DFT results

PtS in P42/mmc, at 3 GPa | PBEsol | G_VRH 31.82 GPa | Hill-averaged Young's modulus 89.64 GPa | C11 224.6 GPa | C12 76.40 GPa | C13 156.6 GPa
TlBiSe2 in R-3m | PET-OMAD-S (machine-learned potential) | G_VRH 19.01 GPa | Hill-averaged Young's modulus 49.12 GPa | C11 69.63 GPa | C12 23.19 GPa | C13 30.70 GPa | C33 48.67 GPa
Al2As3In in No. 156 | PBEsol | G_VRH 34.37 GPa | Hill-averaged Young's modulus 87.87 GPa | C11 118.2 GPa | C12 42.97 GPa | C13 36.06 GPa
Ge2Si2TiZr in No. 5 | MACE-MPA-0 (machine-learned potential) | G_VRH 83.59 GPa | Hill-averaged Young's modulus 207.7 GPa
simple cubic Bi in No. 221 | PBEsol | G_VRH 19.37 GPa | Hill-averaged Young's modulus 51.88 GPa | max. Γ phonon freq. (computed cell) 65.30 cm-1 | Voigt-Reuss-Hill Poisson ratio ν_VRH 0.339; vs measured: Bi (R-3m): shear modulus 12 GPa, Poisson's ratio 0.33 (polycrystal, 295 K); Bi (rhombohedral, R-3m): Young's modulus 32 GPa
AlCuTi in No. 156 | EAM (force field) | G_VRH 32.92 GPa | Hill-averaged Young's modulus 87.94 GPa | C11 148.0 GPa | C12 70.15 GPa | C13 52.33 GPa | C33 157.9 GPa
AgLiNbTaTe6 in No. 8 | PET-OMat-S (machine-learned potential) | G_VRH 16.38 GPa | Hill-averaged Young's modulus 43.51 GPa | max. Γ phonon freq. (computed cell) 384.5 cm-1 | formation energy referenced to the C2/m phases of LiAgTa2Te6 and LiAgNb2Te6 -0.894 meV per atom
AsGa4P2Sb in No. 38, lattice parameters set to In4P2AsSb values | PBE | G_VRH 26.08 GPa | Hill-averaged Young's modulus 51.40 GPa | Voigt-Reuss-Hill Poisson ratio ν_VRH -0.015 | longitudinal wave velocity of the polycrystalline aggregate 3.694 km/s | transverse elastic wave velocity in the polycrystal 2.631 km/s | Debye temperature from elastic constants 274.2 K
Ti2VCN2 in I4/mmm | PET-MAD-S 1.6 (machine-learned potential) | G_VRH 150.9 GPa | Hill-averaged Young's modulus 377.8 GPa | C11 484.6 GPa | C12 209.6 GPa | C13 104.9 GPa | C33 483.3 GPa
Na4IF3 in Pm-3m | PET-OMAD-S (machine-learned potential) | G_VRH 16.29 GPa | Hill-averaged Young's modulus 41.09 GPa | max. Γ phonon freq. (computed cell) 353.5 cm-1 | Voigt-Reuss-Hill Poisson ratio ν_VRH 0.261 | longitudinal wave velocity of the polycrystalline aggregate 4.190 km/s | transverse elastic wave velocity in the polycrystal 2.383 km/s
AlGa4InP6 in No. 146 | MACE-MPA-0 (machine-learned potential) | G_VRH 40.36 GPa | Hill-averaged Young's modulus 103.8 GPa | C11 133.4 GPa | C12 57.92 GPa | C13 44.42 GPa | C33 166.6 GPa
CuAlSe2 in R-3m | PBEsol | G_VRH 17.22 GPa | Hill-averaged Young's modulus 47.49 GPa | C11 91.68 GPa | C12 29.32 GPa | C13 39.32 GPa
cubic GeMg2 | PET-OMAD-S (machine-learned potential) | G_VRH 35.30 GPa | Hill-averaged Young's modulus 85.24 GPa | C11 95.54 GPa | C12 25.04 GPa | C44 35.33 GPa | Voigt-Reuss-Hill Poisson ratio ν_VRH 0.207; vs measured: shear modulus 46.9 GPa (single crystal, isotropic average of measured single-crystal elastic constants), C11 117.9 GPa, C12 23 GPa, C44 46.5 GPa
ordered ZnTe0.25Se0.75 in No. 215 | Stillinger-Weber (force field) | G_VRH 32.85 GPa | Hill-averaged Young's modulus 85.56 GPa | C11 106.4 GPa | C12 55.09 GPa | C44 38.77 GPa | Voigt-Reuss-Hill Poisson ratio ν_VRH 0.302
GaSb | PET-OMAD-S (machine-learned potential) | G_VRH 26.07 GPa | Hill-averaged Young's modulus 66.22 GPa | C11 70.71 GPa | C12 36.60 GPa | C44 34.65 GPa | Voigt-Reuss-Hill Poisson ratio ν_VRH 0.270; vs measured: shear modulus 34 GPa (polycrystal, 298 K), Young's modulus 76 GPa (sphalerite), C11 88.39 GPa (298 K, ultrasonic wave velocities), C12 40.4 GPa (cubic, 298 K), C44 43.2 GPa (ZnS type, single crystal, adiabatic), Poisson's ratio 0.248 (isotropic average of measured elastic constants)
ordered Sc0.5Al0.5N in No. 166, ε_biax = -2.4% in the (0001) plane | PBEsol | G_VRH 186.4 GPa | Hill-averaged Young's modulus 455.6 GPa | C11 551.6 GPa | C12 160.7 GPa | C13 113.6 GPa
ordered Cd0.5Hg0.5Se in No. 160 | PET-OMAD-S (machine-learned potential) | G_VRH 14.20 GPa | Hill-averaged Young's modulus 38.97 GPa | C11 75.31 GPa | C12 41.54 GPa | C13 36.07 GPa | C33 78.42 GPa
h-NSc in No. 194 | PET-OMAD-S (machine-learned potential) | G_VRH 77.11 GPa | Hill-averaged Young's modulus 199.8 GPa | max. Γ phonon freq. (computed cell) 620.4 cm-1 | Voigt-Reuss-Hill Poisson ratio ν_VRH 0.296
ScGaAl2S6 in R3 | MACE-MPA-0 (machine-learned potential) | G_VRH 35.55 GPa | Hill-averaged Young's modulus 94.34 GPa | C11 145.6 GPa | C12 75.03 GPa | C13 57.32 GPa | C33 147.6 GPa
rock salt MgSe in No. 225 | LDA | G_VRH 47.34 GPa | Hill-averaged Young's modulus 115.7 GPa | C11 136.4 GPa | C12 35.96 GPa | C44 45.52 GPa
CaF2 in Fm-3m, at 4 GPa | PET-OMAD-S (machine-learned potential) | G_VRH 49.68 GPa | Hill-averaged Young's modulus 129.2 GPa | C11 196.1 GPa | C12 64.00 GPa | C44 41.02 GPa | Voigt-Reuss-Hill Poisson ratio ν_VRH 0.301; vs measured: CaF2 (Fm-3m) at ambient pressure: shear modulus 42 GPa (polycrystal), Young's modulus 110 GPa, C11 164.2 GPa (single crystal, 298 K), C12 44 GPa (single crystal, 298 K, adiabatic), C44 33.9 GPa (293 K); CaF2 (fluorite, Fm-3m) at ambient pressure: Poisson's ratio 0.284 (298 K, Hill average of single-crystal constants, pulse ultrasonic)
C2SiTi in No. 115, ε_biax = -2.4% in the (110) plane | PBEsol | G_VRH 56.51 GPa | Hill-averaged Young's modulus 155.0 GPa | energy relative to the unstrained structure 8.182 meV per atom | average in-plane normal stress (+ tensile, − compressive) -4.797 GPa | Voigt-Reuss-Hill Poisson ratio ν_VRH 0.372
antifluorite Li2S in No. 225 | PBE | G_VRH 33.08 GPa | Hill-averaged Young's modulus 78.09 GPa | C11 84.27 GPa | C12 18.93 GPa | C44 33.36 GPa | Voigt-Reuss-Hill Poisson ratio ν_VRH 0.180
cubic BaF2 | PBEsol | G_VRH 26.04 GPa | Hill-averaged Young's modulus 68.64 GPa | C11 96.96 GPa | C12 45.63 GPa | C44 26.30 GPa | Voigt-Reuss-Hill Poisson ratio ν_VRH 0.318; vs measured: shear modulus 25.1 GPa (fluorite), Young's modulus 65.6 GPa (295 K, Hill average of single-crystal elastic constants), C11 89.15 GPa (fluorite, single crystal, 300 K, ultrasonic), C12 41 GPa (293 K), C44 25.3 GPa (293 K), Poisson's ratio 0.31 (cubic, polycrystal, 293 K)
Mg2O6TiZr in No. 123 | SevenNet-0 (machine-learned potential) | G_VRH 58.95 GPa | Hill-averaged Young's modulus 159.0 GPa | C11 253.0 GPa | C12 174.9 GPa | C13 100.9 GPa | C33 313.6 GPa
B2NP in No. 156 | PBEsol | G_VRH 192.8 GPa | Hill-averaged Young's modulus 449.4 GPa | C11 469.0 GPa | C12 92.85 GPa | C13 61.10 GPa | C33 665.0 GPa
ordered Sc0.5In0.5N in No. 123, +5.4% shear deformation between [001] and [110] | PBEsol | G_VRH 120.4 GPa | Hill-averaged Young's modulus 299.4 GPa | energy relative to the unstrained structure 14.10 meV per atom | shear stress τ 7.050 GPa | Voigt-Reuss-Hill Poisson ratio ν_VRH 0.244
BrLi in No. 216 | PBEsol | G_VRH 6.16 GPa | Hill-averaged Young's modulus 16.84 GPa | C11 25.50 GPa | C12 18.81 GPa | C44 9.26 GPa; vs measured: BrLi (NaCl structure, Fm-3m): Young's modulus 37.67 GPa (polycrystal, 298 K, Voigt-Reuss-Hill average of single-crystal constants, from single-crystal elastic constants); BrLi (rock salt, Fm-3m): shear modulus 14.7 GPa (300 K, Hill average of single-crystal elastic constants, ultrasonic pulse)
akimotoite (MgO3Si), under 9 GPa pressure | PET-OMAD-S (machine-learned potential) | G_VRH 138.6 GPa | Hill-averaged Young's modulus 348.3 GPa | C11 480.3 GPa | C12 171.8 GPa | C13 115.1 GPa | C33 396.7 GPa; vs measured: MgO3Si (R-3) at ambient pressure: shear modulus 132 GPa (single crystal, Brillouin spectroscopy at room conditions), C11 457 GPa (single crystal, Brillouin spectroscopy at room conditions); MgO3Si (ilmenite structure, R-3) at ambient pressure: C12 168 GPa (298 K), C33 382 GPa (298 K); MgO3Si (ilmenite, R-3) at ambient pressure: C13 70 GPa (single crystal); MgO3Si (phase not stated) at ambient pressure: Young's modulus 90 GPa (ceramic)
ordered Hf0.25Ti0.75C in No. 221 | PET-OMAD-S (machine-learned potential) | G_VRH 145.5 GPa | Hill-averaged Young's modulus 357.6 GPa | max. Γ phonon freq. (computed cell) 659.0 cm-1 | formation energy referenced to the Fm-3m phases of TiC and HfC 54.97 meV per atom | Voigt-Reuss-Hill Poisson ratio ν_VRH 0.229 | longitudinal wave velocity of the polycrystalline aggregate 7.551 km/s
Na4I3Cl in Pm-3m | PET-OMAD-S (machine-learned potential) | G_VRH 9.75 GPa | Hill-averaged Young's modulus 24.71 GPa | max. Γ phonon freq. (computed cell) 151.4 cm-1 | Voigt-Reuss-Hill Poisson ratio ν_VRH 0.267 | longitudinal wave velocity of the polycrystalline aggregate 2.983 km/s | transverse elastic wave velocity in the polycrystal 1.682 km/s
antifluorite Li2Se in Fm-3m | PBEsol | G_VRH 26.86 GPa | Hill-averaged Young's modulus 64.31 GPa | C11 68.33 GPa | C12 18.88 GPa | C44 28.39 GPa | max. Γ phonon freq. (computed cell) 461.2 cm-1